Computed values

Within r²SCAN and r²SCAN+rVV10, Al5Sb3Se3 (Pmm2) (remark: signs depend on the cell's orientation) is found to have an electro-optic tensor element r13 of -1.64 pm/V, an electro-optic tensor element r42 of 1.54 pm/V, an electro-optic tensor element r51 of -1.52 pm/V, an electro-optic tensor element r23 of 1.48 pm/V and an electro-optic tensor element r33 of -0.54 pm/V.
Within DFT (PBEsol), CaCd₂C₃N₆ (C2/m) (remark: doubtful: it relaxed to a cell whose proportions differ from the given one's by over 8%) is found to have a polycrystalline longitudinal sound velocity of 5.466 km s⁻¹, a transverse wave speed c_T in a polycrystalline solid of 2.357 km s⁻¹ and a Debye characteristic temperature from elastic data of 333.4 K.
Within r²SCAN+rVV10, KSr₂LaSe₄ (P2/m) is found to have a Se 4p-band center vs. VBM (occupied states) of -1.34 eV.
Within DFT (r2SCAN), the (11-20) surface of NaSiBO4 (P63) is found to have a specific surface energy of 1.13 J m⁻².
zincblende BeSe was studied in DFT (PBE), where its volume equals 17.4 A^3/atom.
Within DFT (r2SCAN), Fe₂Co₃Ga (P3̄m1) ((0001) plane strained biaxially by +3%, remaining dimensions unchanged) is found to have a net spin moment of 1.67 μB per atom.
HgO (Pmmn) was studied in r²SCAN0, where its calculated bandgap energy equals 2.42 eV. As measured, HgO (Pnma) has a band gap of 1.9 eV (powder).
Within BEEF-vdW, TiNbAgAl₅ (P4/mmm) is found to have a ΔH_f of -0.20 eV atom⁻¹.
NaGeAs (P6₃mc) was studied in PET-OMAD-S (machine-learned potential) (remark: without LO-TO splitting), where its highest-frequency Γ mode without LO–TO splitting equals 262 1/cm.
Within DFT-LDA, CaCo₂SiSn (I4mm) (remark: doubtful: it includes the strain energy of another functional's geometry) is found to have a ΔH_f of -0.50 eV atom⁻¹.
Within DFT (r2SCAN), the (001) surface of YNiGe (Pnma) (ending in Y over NiGe) is found to have a direction-averaged surface stress (tensile positive) of 0.2 N/m.
Within DFT (r2SCAN), CaNiSb (I4₁md) is found to have a volume of 22.6 A^3/atom.